| Formula | Space group | Case | Theory | Remark | Result | experimental value |
|---|---|---|---|---|---|---|
| Sc2HfN3 | P-3m1 | - | DFT (r2SCAN) | - | Hf quadrupolar coupling constant CQ (absolute value) 36.1 MHz; highest nuclear quadrupole resonance frequency of hafnium 7.74 MHz | - |
| Sb3 Te4 Y8 | C2/m | Se_{Te} center (site 3 of 3), 1 out of 8 | DFT (r2SCAN) | - | unit-cell parameter a 12.17 angstrom; lattice parameter b 12.19 angstrom; c 8.597 angstrom; avg. dopant–NN distance (6 neighbors) 2.924 angstrom; change in average atomic volume -1.241 % | - |
| thallium silver barium iodide (TlAgBaI4) | P2_1/m | - | r²SCAN+rVV10 | - | minimum Ag–I interatomic distance 2.76 angstrom; minimum Ba–I interatomic distance 3.43 angstrom; minimum Tl–I interatomic distance 3.43 angstrom | - |
| thallium calcium iridium oxide (Tl2CaIrO6) | P2_1/c | - | DFT (r2SCAN) | - | minimum Ir–O interatomic distance 1.95 angstrom; minimum Ca–O interatomic distance 2.24 angstrom; minimum Tl–O interatomic distance 2.30 angstrom | - |
| gallium aluminum oxide (GaAl3O6) | R-3 | Si_{Ga} center | r²SCAN with HSE06 band edges | - | unpaired electron number in the q = +1 state 0.00; unpaired electron number in the q = 0 state 1; unpaired electron number in the q = -1 state 0.00 | - |
| strontium magnesium silicide (SrMg2Si2) | I4/mmm | - | DFT (r2SCAN) | - | single-crystal elastic constant C11 119 GPa; single-crystal elastic constant C12 17.3 GPa; single-crystal elastic constant C13 29.3 GPa; single-crystal elastic constant C33 116 GPa; single-crystal elastic constant C44 46.7 GPa; single-crystal elastic constant C66 33.8 GPa | - |
| Y2Sc2CSb2 | I4/mmm | - | OFR2 | doubtful: it includes the strain energy of another functional's geometry | formation energy per atom -1.07 eV atom⁻¹ | - |
| cesium copper chloride (CsCu4Cl7) | Pmn2_1 | - | r²SCAN+U+rVV10 | - | formation energy per atom -1.01 eV atom⁻¹ | - |
| BiNbO4 | P21 | - | DFT (r2SCAN) | - | volume 18.9 Å³ per atom | BiNbO4 (P-1): volume 13.55 Å³/atom (diffraction) |
| zinc-blende SiGe | F-43m | H_{i} center, ordered arrangement of the alloy atoms | DFT (r2SCAN) | - | E(+/−) - E_VBM 0.29 eV | - |
| Pb3ZrTi2O9 | Cm | - | DFT (r2SCAN) | - | position of the strongest Raman peak 160 1/cm; percentage share of the strongest Raman line in the spectrum's area 13; Raman scattering efficiency of the most intense mode 450 ×10⁻⁹ per cm per sr; sum of the scattering efficiencies of all Raman lines 3500 ×10⁻⁹ per cm per sr; average high-frequency dielectric constant ε∞ 5.96 | - |
| barium titanium sulfide (Ba2TiS4) | P2_1/m | Nb_{Ti} center | DD-RSH-CAM | further charges may be stable | E(+/0) - E_VBM 2.76 eV; E_CBM - E(+/0) 1.25 eV | - |
| intermetallic La3Zn2Al | P4/mmm | - | SG4 | - | formation energy per atom -0.29 eV atom⁻¹ | - |
| intermetallic SrAuHg4 | P-6 | - | DFT (r2SCAN) | - | magnetic moment 0.00 Bohr magnetons per atom | - |
| intermetallic HfFeIr | Imma | - | DFT (r2SCAN) | - | volume 15.6 Å³ per atom | - |
| B2 Cs1 Cu1 F8 | R-3 | - | r²SCAN shifted to the HSE06 gap | - | long-wavelength limit of the optical refractive index n∞ 1.39; high-frequency dielectric constant 1.94; n(589 nm) 1.40; long-wavelength refractive-index anisotropy 0.001; Δn(589 nm) 0.001; Abbe number Vd 100 | - |